DFT results

| crystal | space group | case | experiment | functional | remark | result |
|---|---|---|---|---|---|---|
| Br6GaIn | #5 | - | - | optB86b-vdW | - | calculated E_gap 2.37 eV |
| carbon diselenide | #136 | - | - | r2SCAN+D3(BJ) | - | calculated E_gap 2.60 eV |
| Ca3P6Th2Zr | #12 | - | - | r²SCAN | - | electron effective mass 0.27 m_e |
| Ga2MgSc2 | #127 | - | volume = 20.07 Å³/atom (293 K, diffraction) | r²SCAN | - | average volume per atom 19.9 Å³/atom |
| I3NbTe | #13 | - | - | r2SCAN+rVV10 | - | per-atom electron population of the occupied I(5p) states 5.2; iodine 5p band centre (filled states only, valence band top at zero) -2.53 eV |
| Ag4Rh | #87 | uniaxial strain ∥ [001]: +1.2% | - | GGA-PBEsol | - | average volume per atom 16.0 Å³/atom |
| C12H8INO2 | Fdd2 | - | - | HSE | - | calculated lowest direct bandgap 2.69 eV; calculated band gap in the presence of spin-orbit coupling 2.50 eV; calculated SOC-corrected minimum direct gap 2.65 eV |
| MgAgAs-type AuScSn | - | - | - | HSE | - | calculated minimum direct band gap 1.726 eV |
| Sb2AsSe | Cm | - | - | r2SCAN+rVV10 | - | EFG Vzz (As) -4.84 ×10²¹ V/m²; (Vxx − Vyy)/Vzz at the As site 0.54; magnitude of CQ(As) 36.4 MHz; As NQR frequency ν_NQR (highest line) 19.1 MHz; EFG Vzz (Se) 9.68 ×10²¹ V/m²; (Vxx − Vyy)/Vzz at the Se site 0.16 |
| ZnSO4 | Pnma | - | - | a hybrid's calculation of manganese's light (HSE06 ΔSCF on r2SCAN+U's structure, scaled to measurement) | - | emission energy Eem of Mn²⁺ 1.795 eV |
| C4Mo3Ti4W | #160 | - | - | HSE | - | density of electronic states g(E) within roughly 0.4 eV on either side of the Fermi level 0.480 states/eV per atom |
| C2HfZr | #187 | - | - | MACE-MPA-0 (machine-learned potential) | - | average volume per atom 12.9 Å³/atom |
| Co6FeNi5 | #71 | - | - | r2SCAN+SOC | - | spin magnetization 1.58 T |
| lutetium orthoaluminate | #63 | - | - | r²SCAN | - | calculated E_gap 4.13 eV |
| Si2TeSe3 | Cm | - | - | r2SCAN+rVV10 shifted to the HSE06 gap | - | zero-frequency electronic refractive index 2.38; high-frequency dielectric constant ε∞ 5.69; index of refraction n for 589 nm light 2.54; birefringence in the long-wavelength limit 0.342; refractive-index anisotropy at 589 nm 0.404; direct absorption edge (α = 1 μm⁻¹) 2.73 eV |
| TiV2W | #71 | - | - | r²SCAN | - | density of electronic states g(E) within roughly 0.2 eV on either side of the Fermi level 1.279 states/eV per atom; average Fermi velocity 3.198 10⁵ m/s; VRH shear modulus G 67.73 GPa; Young's modulus (Voigt–Reuss–Hill average) 181.5 GPa; Poisson's ratio from the Hill-averaged bulk and shear moduli 0.340; longitudinal wave velocity of the polycrystalline aggregate 5.461 km s⁻¹ |
| AuTe2Y | #38 | - | - | r2SCAN+rVV10 | - | DOS(EF) (with SOC) 0.18 per eV per atom |
| Bi2CaMg2 | #164 | (10-11) facet, Mg-terminated, with Bi beneath, from the bulk band edges | - | r2SCAN+rVV10 | - | surface EA 2.69 eV |
| Ge3Si2Y3 | #189 | - | - | r²SCAN | - | bare Drude plasma energy 3.56 eV; lowest-energy plasmon 15.72 eV; solar absorptance αs (opaque) 43 %; luminous transmittance T_lum for a 10 nm thin film 18 %; width of the hyperbolic region 0.00 eV; interband ε2 averaged over 800–2500 nm 29 |
| YCu2ScO4 | P-3m1 | holes | - | HSE06+SOC | - | 300 K Seebeck coefficient when doped to 1e+18 carriers per cubic centimeter 773 uV/K; 300 K Seebeck coefficient when doped to 1e+19 carriers per cubic centimeter 575 uV/K; 300 K Seebeck coefficient when doped to 1e+20 carriers per cubic centimeter 377 uV/K; 300 K Seebeck coefficient when doped to 1e+21 carriers per cubic centimeter 184 uV/K |
| Cu5Y2Zn12 | #166 | - | - | r²SCAN | - | shortest Cu–Zn bond length 2.50 Å; shortest Cu–Cu distance 2.56 Å; shortest Y–Cu bond length 3.02 Å |
| a-Ge15Te78Se7 (at.%) | - | - | - | r2SCAN+rVV10 | a learned potential made the glass; this method failed its lab check; its conductivities tend to be low | κAF(600 K) 0.129 W/m-K |
| Ga4HgP4Te | #160 | - | - | PET-OMat-S (machine-learned potential) | - | lowest ω_opt(Γ) (< 0 if imaginary) 12.31 1/cm |
| VMoCr2 | F-43m | - | - | r2SCAN+SOC | - | orbital moment per V atom (M ∥ a) -0.019 μB; orbital moment per Mo atom (M ∥ a) -0.009 μB |
| AlCu2GaSe2Te2 | #5 | - | - | MACE-MPA-0 (machine-learned potential) | - | average volume per atom 25.3 Å³/atom |
| α-GeSe | Pnma | Ga on Ge's site | - | r2SCAN+rVV10 with HSE06 band edges | - | photoluminescence linewidth at room temperature for recombination of a conduction-band electron with the defect in charge state 0 0.31 eV |
| Mg5Zn4Al4 | I4/m | - | - | r²SCAN | - | lightness (L*) 92; redness (a*) -1; CIELAB yellow-blue coordinate b* -2; colour coordinate C* (CIELAB) 2 |
| BaO6U2 | #225 | - | - | r2SCAN+U | - | largest site-resolved magnetic moment 0.93 μB; magnetization 0.00 T; magnetic energy difference ΔE = E_other − EFM (lowest-energy other order) -15.7 meV per magnetic atom |
| scheelite-type lutetium vanadate | - | - | - | r²SCAN | - | sum of the 0 K compliance matrix elements S11 and S12 3.23 1/TPa; compliance coefficient S13 (0 K) -1.48 1/TPa; compliance coefficient S33 (0 K) 5.67 1/TPa |
| Cl4CsGeRb | #107 | uniaxial strain ∥ [110]: +2% | - | LDA | - | lowest ω_opt(Γ) (< 0 if imaginary) 32.84 1/cm |
| Ag5Pd2 | #15 | - | - | r²SCAN | - | smallest interatomic separation 2.824 Å |
| CoPV | #62 | double counting: fixed, kelvin: 600 | - | PBEsol+DMFT at 600 K with a fixed double counting, paramagnetic | - | calculated paramagnetic-phase band gap from dynamical mean-field theory 0.0 eV; mass renormalisation factor within DMFT 1.60; linear specific-heat coefficient γ (DMFT, per f.u.) 12.9 mJ/(mol K²); max. long-lived local moment mz (DMFT, PM phase) 0.50 μB; largest DMFT instantaneous on-site magnetic moment (z component) 1.94 μB |